First-principles data

formula	symmetry	system	method	volume per atom [Å³ per atom]	measured
InS	R-3m	-1% biaxial strain in the (0001) plane	PET-OMAD-S+D3(BJ) (machine-learned potential)	24.3	unstrained InS (Pnnm): volume 23.29 Å³/atom (diffraction)
Na2Ag2NpSe4	C2/m	-	r2SCAN meta-GGA	24.6	-